Q: What does DFT-r2SCAN give for PbO2 in P4/nmm?
A: The volume is 18 Å³ per atom.
In experiments on PbO2 (P42/mnm), the volume is 13.88 Å³/atom (diffraction).

Q: What does DFT-r2SCAN give for GaIrO₃ in R3̄, rhombohedral?
A: The volume is 10 Å³ per atom.

Q: What does HSEsol+SOC give for Sr2Cu2InSi in P4mm?
A: The volume is 24 Å³ per atom.

Q: What does EAM (force field) give for Ta5W3 in P4/mmm?
A: The volume is 17 Å³ per atom.

Q: What does DFT-r2SCAN give for AgGaCr4Se8 in F-43m?
A: The volume is 22 Å³ per atom.

Task: estimate the r2SCAN-L result for B20 PtAl in P213 (+2.4% uniaxial strain along [111]).
Answer: volume 15 Å³ per atom

Q: What does DFT-r2SCAN give for CaIr2Sn2 in P4/nmm?
A: The volume is 21 Å³ per atom.

Task: estimate the DFT-PBEsol result for ZrV₃P₂ in I4mm, tetragonal.
Answer: volume 14 Å³ per atom